The electron affinity of Au is 2.31 eV. The electron affinity of Mn is not positive, as its atom forms no stable anion. Tables give the electron affinity of Y as 0.31 eV. The measured electron affinity of F is 3.40 eV. The element Ru has an electron affinity of 1.05 eV. The electron affinity of Ta is 0.33 eV.